Crystal; Space group; Case; Functional; Result; measured
Li₂TlCl₃; Immm; -; PET-OMat-S (machine-learned potential); "modulus of rigidity (Hill average) 10.89 GPa; Hill-averaged Young's modulus 28.40 GPa; Poisson's ratio νH in the Hill approximation 0.305; polycrystalline longitudinal elastic wave velocity vl 3.160 km/s; speed of sound (shear waves, polycrystal) 1.675 km/s; Debye characteristic temperature from elastic data 195.6 K"; -
Ni₆Zn₂N; Fm3̄m; -; PET-OMat-S (machine-learned potential); "modulus of rigidity (Hill average) 72.22 GPa; Hill-averaged Young's modulus 190.5 GPa; elastic stiffness constant C11 249.9 GPa; elastic stiffness constant C12 138.4 GPa; elastic stiffness constant C44 85.89 GPa; Poisson's ratio νH in the Hill approximation 0.319"; -
Y₅LaN₆; C2/m; -; PBEsol; "modulus of rigidity (Hill average) 113.1 GPa; Hill-averaged Young's modulus 275.5 GPa; Poisson's ratio νH in the Hill approximation 0.218; polycrystalline longitudinal elastic wave velocity vl 7.123 km/s; speed of sound (shear waves, polycrystal) 4.280 km/s; Debye characteristic temperature from elastic data 572.0 K"; -
B1 SrO; -; -; PET-OMAD-S (machine-learned potential); "modulus of rigidity (Hill average) 55.85 GPa; Hill-averaged Young's modulus 138.4 GPa; elastic stiffness constant C11 173.5 GPa; elastic stiffness constant C12 45.69 GPa; elastic stiffness constant C44 51.05 GPa; Poisson's ratio νH in the Hill approximation 0.239"; shear modulus = 59 GPa (rocksalt), Young's modulus = 142.3 GPa (300 K, Hill average of single-crystal elastic constants), C11 = 173 GPa (NaCl type, single crystal, 298 K, adiabatic), C12 = 45 GPa (NaCl type, single crystal, 298 K, adiabatic), C44 = 56 GPa, Poisson's ratio = 0.21 (cubic, polycrystal, 293 K)
Cd₃Be₂S₃Te₂; I4̄m2; -; r2SCAN; "modulus of rigidity (Hill average) 23.66 GPa; Hill-averaged Young's modulus 62.74 GPa; elastic stiffness constant C11 96.38 GPa; elastic stiffness constant C12 29.51 GPa; elastic stiffness constant C13 49.86 GPa"; -
PbSn2HgTe4; Imma; Imma order with 62% unlike pairs; PET-OMat-S (machine-learned potential); "modulus of rigidity (Hill average) 13.14 GPa; Hill-averaged Young's modulus 35.40 GPa; frequency of the highest optical mode at Γ in the computed cell 120.8 1/cm; relative energy E_rel (reference: P2/m ordering) 2.090 meV/atom; Poisson's ratio νH in the Hill approximation 0.347; polycrystalline longitudinal elastic wave velocity vl 2.763 km/s"; -
Ga₃Al₃P₂As₄; Pmm2; -; PBEsol; "modulus of rigidity (Hill average) 43.82 GPa; Hill-averaged Young's modulus 110.2 GPa; Poisson's ratio νH in the Hill approximation 0.257; estimated Vickers hardness (empirical correlation) 6.616 GPa"; -
SrPdTe; I41md; -; PET-OMat-S (machine-learned potential); "modulus of rigidity (Hill average) 17.77 GPa; Hill-averaged Young's modulus 47.68 GPa; elastic stiffness constant C11 75.45 GPa; elastic stiffness constant C12 24.91 GPa; elastic stiffness constant C13 40.52 GPa; elastic stiffness constant C33 99.79 GPa"; -
MoIrAu; P21/m; -; MACE-MPA-0 (machine-learned potential); "modulus of rigidity (Hill average) 79.30 GPa; Hill-averaged Young's modulus 215.4 GPa; Poisson's ratio νH in the Hill approximation 0.358; polycrystalline longitudinal elastic wave velocity vl 4.574 km/s; speed of sound (shear waves, polycrystal) 2.152 km/s; Debye characteristic temperature from elastic data 288.1 K"; -
CaHfPt₂Sn; I4̄m2; -; PET-OMat-S (machine-learned potential); "modulus of rigidity (Hill average) 22.73 GPa; Hill-averaged Young's modulus 63.52 GPa; elastic stiffness constant C11 112.4 GPa; elastic stiffness constant C12 88.86 GPa; elastic stiffness constant C13 95.04 GPa; elastic stiffness constant C33 167.2 GPa"; -
MgYCu₂; P6₃/mmc; -; PET-OMat-S (machine-learned potential); "modulus of rigidity (Hill average) 23.42 GPa; Hill-averaged Young's modulus 62.92 GPa; elastic stiffness constant C11 95.41 GPa; elastic stiffness constant C12 55.01 GPa; elastic stiffness constant C13 49.41 GPa; elastic stiffness constant C33 104.5 GPa"; -
BaPtZnGa₂; I4̄m2; -; PET-MAD-S 1.6 (machine-learned potential); "modulus of rigidity (Hill average) 19.06 GPa; Hill-averaged Young's modulus 50.41 GPa; elastic stiffness constant C11 109.3 GPa; elastic stiffness constant C12 21.67 GPa; elastic stiffness constant C13 38.27 GPa; elastic stiffness constant C33 44.77 GPa"; -
GaSb; -; -; PBEsol; "modulus of rigidity (Hill average) 30.54 GPa; Hill-averaged Young's modulus 76.49 GPa; elastic stiffness constant C11 80.20 GPa; elastic stiffness constant C12 37.07 GPa; elastic stiffness constant C44 38.57 GPa; Poisson's ratio νH in the Hill approximation 0.252"; shear modulus = 34.2 GPa (isotropic average of measured elastic constants), Young's modulus = 85 GPa (polycrystal, 298 K), C11 = 89.7 GPa (302 K, ultrasonic pulse-echo), C12 = 40.23 GPa (single crystal, 300 K), C44 = 43.3 GPa (single crystal, 298 K, adiabatic), Poisson's ratio = 0.3 (sphalerite)
LiC₂Se₂; C2/m; -; PBEsol; "modulus of rigidity (Hill average) 4.85 GPa; Hill-averaged Young's modulus 13.27 GPa; Poisson's ratio νH in the Hill approximation 0.367; polycrystalline longitudinal elastic wave velocity vl 2.738 km/s; speed of sound (shear waves, polycrystal) 1.254 km/s; Debye characteristic temperature from elastic data 154.2 K"; -
Au₃Pd₂; I4/mmm; -; EAM (force field); "modulus of rigidity (Hill average) 36.00 GPa; Hill-averaged Young's modulus 101.1 GPa; elastic stiffness constant C11 235.4 GPa; elastic stiffness constant C12 130.7 GPa; elastic stiffness constant C13 163.7 GPa; elastic stiffness constant C33 200.6 GPa"; -
Pd₈Cu₃; C2/m; -; SevenNet-0 (machine-learned potential); "modulus of rigidity (Hill average) 34.21 GPa; Hill-averaged Young's modulus 95.87 GPa; Poisson's ratio νH in the Hill approximation 0.401; polycrystalline longitudinal elastic wave velocity vl 4.381 km/s; speed of sound (shear waves, polycrystal) 1.781 km/s; Debye characteristic temperature from elastic data 245.7 K"; -